Calculations on Zr$_2$CoPdCu in P2$_1$/m with r2SCAN yield a V/N of 17 Å³/atom.

With r2SCAN+rVV10, we obtain for melt-quenched amorphous (HfO2)0.461(BaO)0.283(SiO2)0.209(Al2O3)0.047 (remark: a learned potential made the glass) a high-frequency dielectric constant of 3.38 and an ε$_{static}$ of 13.6.

With r2SCAN+U+rVV10, we obtain for ScVO2Cl2 in Pmm2 an energy above the hull (EAH) of 28 meV per atom and a ρ$_{calc}$ of 3.16 g/cc.

With r2SCAN, we obtain for Ca$_2$Zn$_2$In in Immm an enthalpy of formation of -0.4 eV atom⁻¹.

With HSE06, we obtain for In$_5$GaP$_6$(100) in C2 (18.5 Å thick film) a surface ionization energy of 5.6 eV.

Calculations on CaNiIn$_2$ in Cmcm with r2SCAN yield a stiffness matrix element C$_{11}$ of 114 GPa, a stiffness matrix element C$_{12}$ of 41.5 GPa, a stiffness matrix element C$_{13}$ of 57.8 GPa, a stiffness matrix element C$_{22}$ of 81.8 GPa, a stiffness matrix element C$_{23}$ of 41.0 GPa and a stiffness matrix element C$_{33}$ of 110 GPa.

Calculations on wurtzite LiI with HSE06 yield a ρ$_{calc}$ of 3.384 g/cc, an average nearest-neighbor distance ⟨d$_{NN}$⟩ of 2.772 Å, a lattice parameter a of 4.540 Å, a lattice parameter c of 7.357 Å and an average of the 4 shortest interatomic distances from the I site of 2.773 Å. In the lab, LiI (Fm-3m) shows a density of 4.061 g/cm³ (single crystal, 298 K). In the lab, LiI (P63mc) shows a = 4.514, c = 7.311 Å (film, X-ray diffraction).

With r2SCAN, we obtain for Sc4NiIr2Zn in R-3m a width of the photon-energy range with hyperbolic dispersion of 0.00 eV and a mean interband ε″ (800–2500 nm) of 35.